Task: estimate the r²SCAN result for Ca2NiAsN (P4/mmm, No. 123).
Answer: m(Ni) 0.06 μB

Q: What does HSE give for AlIn3Se4 (Pm-3m, No. 221) (keeping the AlIn3Te4 lattice)?
A: The lowest Γ-point phonon frequency excluding acoustic modes (imaginary reported as negative) is -142.9 cm^-1.

Task: estimate the r2SCAN+rVV10 shifted to the HSE06 gap result for C2H6ClCuN7 (P2_1/c, No. 14).
Answer: calculated E_onset − Eg 0.06 eV, threshold energy for direct absorption of 10 per micrometer 3.37 eV, α_direct at λ = 589 nm 0.00 per μm and photovoltaic efficiency limit of a 0.5 μm film from direct optical transitions 4.7 %

Task: estimate the HISS result for NiAu4Cu3 (Pmmm, No. 47) (remark: doubtful: it relaxed to a cell whose proportions differ from the given one's by over 8%).
Answer: mean density of states in a window of roughly ±0.2 eV centred on EF 0.231 states/eV per atom

Task: estimate the r²SCAN result for strontium aluminate (SrAl2O4) (P6_122, No. 178) (remark: has imaginary modes).
Answer: ε∞ 2.76, refraction index 1.66, double refraction 0.003, normal-incidence reflectivity from ε∞ 0.062, αel 8.46 Å³ per formula unit and wavenumber of the highest-lying longitudinal polar phonon 940 cm^-1
As measured, SrAl2O4 (P21) has a refractive index of 1.649 (at 589 nm, least principal value).

Q: What does HSE give for a Ge substitutional on Al in corundum (aluminum oxide)?
A: The metastable (+/0) charge transition level above the VBM is 5.94 eV, the metastable (+/0) charge transition level below the CBM is 2.17 eV, the metastable (0/−) charge transition level above the VBM is 5.26 eV, the metastable (0/−) charge transition level below the CBM is 2.84 eV, the metastable (−/2−) charge transition level above the VBM is 7.81 eV and the metastable (−/2−) charge transition level below the CBM is 0.30 eV.

Q: What does r²SCAN give for Pt2Ag2Au5 (P-1)?
A: The elastic tensor component C45 is 2.6 GPa, the elastic tensor component C46 is 10.9 GPa and the elastic tensor component C56 is 0.2 GPa.

Q: What does r2SCAN+rVV10 give for PbFCl-type CaHCl (P4/nmm)?
A: The mean atomic volume is 16.4 A^3/atom.
When it is measured, the volume is 16.96 Å³/atom (diffraction).

Task: estimate the r2SCAN+rVV10 result for Tl2MgBrCl3 (Immm, No. 71).
Answer: mean atomic volume 28.7 A^3/atom

Q: What does r2SCAN+U give for K3NaFeWO8 (P3m1, No. 156)?
A: The calculated density is 3.68 g/cc and the decomposition energy (negative if stable) is 60 meV atom⁻¹.

Task: estimate the r²SCAN result for SrCuV2O7 (Pnma, No. 62).
Answer: magnetic moment per atom 0.09 Bohr magnetons per atom

Task: estimate the r²SCAN result for Sc3Mg2Co (Cmmm, No. 65) (remark: metallic, and in good metals electrons carry most of the heat).
Answer: ratio of bulk modulus to shear modulus 1.96, longitudinal speed of sound 5.26 km s⁻¹, S-wave velocity VS 2.90 km s⁻¹, average acoustic velocity 3.23 km s⁻¹, Debye temperature 344 K and minimum lattice thermal conductivity κ_min 0.79 W/m-K

Task: estimate the r²SCAN result for CrThSe3 (Pnma, No. 62).
Answer: convex hull distance ΔE_hull 3 meV atom⁻¹, cohesive energy Ec 4.92 eV per atom, calculated density 7.26 g/cc and SOC-corrected formation energy -1.512 eV per atom

Task: estimate the r2SCAN+rVV10 result for the (0001) surface of CsPrS2 (R-3m).
Answer: surface energy 0.52 J/m2

Task: estimate the r²SCAN result for BaCeGeO5 (C2/c, No. 15).
Answer: convex hull distance ΔE_hull 62 meV atom⁻¹, cohesive energy Ec 5.91 eV per atom and calculated density 5.40 g/cc

Q: What does HSE give for BeTe(110) [F-43m] grown on ZnSnP2(110) [I-42d] (remark: not checked against measurements)?
A: The Ev(film) - Ev(substrate) is 0.19 eV and the Ec(film) - Ec(substrate) is 0.85 eV.

Task: estimate the r2SCAN with spin–orbit coupling result for CaAg2O4 (I4_1/a, No. 88) (remark: The undoped crystal's own electrons and holes change the coefficient by 10 μV/K or more up to 10¹⁸ per cm³ at 900 K, and the second set's often at heavier doping and lower temperature too. Those values hang on the gap, and on giving electrons and holes the same relaxation time. r2SCAN usually makes a gap too narrow. HSE06 gives these bands a gap of 2.48 eV).
Answer: undoped a-axis Seebeck coefficient at 900 K -480 uV/K and Seebeck coefficient along c at zero doping and T = 900 K -346 uV/K

Task: estimate the DD-RSH-CAM result for a Ni substitutional on Zr in tetragonal zirconium dioxide.
Answer: zero-phonon transition energy for electron capture by the q = -1 defect 4.66 eV, E_rel (e⁻ capture at q = -1) 1.49 eV, mean phonon energy Eph for capture of an electron by the -1 charge state 67 meV, Huang–Rhys factor (lower bound) for electron capture in the -1 charge state 22.2, classical electron capture barrier ΔEb (initial charge -1) 1.67 eV and luminescence band maximum for radiative capture of an electron by the defect with charge -1 3.16 eV

Task: estimate the r2SCAN+rVV10 with HSE06 band edges result for an O substitutional on I in Nb3TeI7 (P3m1, No. 156) (3d site at (0.83, 0.17, 0.74), in equilibrium with the decomposition phases).
Answer: energy of formation for net charge +1 with the electron chemical potential at the VBM 0.94 eV, energy of formation for net charge 0 with the electron chemical potential at the VBM 1.34 eV and energy of formation for net charge -1 with the electron chemical potential at the VBM 2.35 eV

Q: What does r2SCAN+rVV10 give for Al2NbVTe6 (P-1)?
A: The decomposition energy (negative if stable) is 43 meV atom⁻¹ and the density of states at the Fermi level is 0.21 per eV per atom.

Q: What does HSE06+D3 give for COS (R3m)?
A: The calculated band gap is 6.19 eV.

Task: estimate the r²SCAN result for ScRu2Ga (Fm-3m).
Answer: absorption cross section per particle volume (C_abs/V) for a small sphere immersed in water, 400 to 700 nm 19 μm²/μm³ and absorption cross section per particle volume (C_abs/V) for a small sphere immersed in water, 700 to 1350 nm 5.1 μm²/μm³

Task: estimate the GGA-PBEsol result for magnesia (MgO) (Fm-3m, No. 225).
Answer: lattice parameter a 4.215 angstrom, calculated density 3.576 g/cc, ⟨dNN⟩ 2.107 angstrom and mean Mg–neighbor distance (6 nearest neighbors) 2.107 angstrom
When it is measured, a = 4.203 Å (face-centred cubic) and the density is 3.579 g/cm³ (single crystal, 298 K).

Task: estimate the r²SCAN result for HoZn3(100) surface (Pnma, No. 62) (half a plane of Zn termination above HoZn).
Answer: vacuum work function 3.59 eV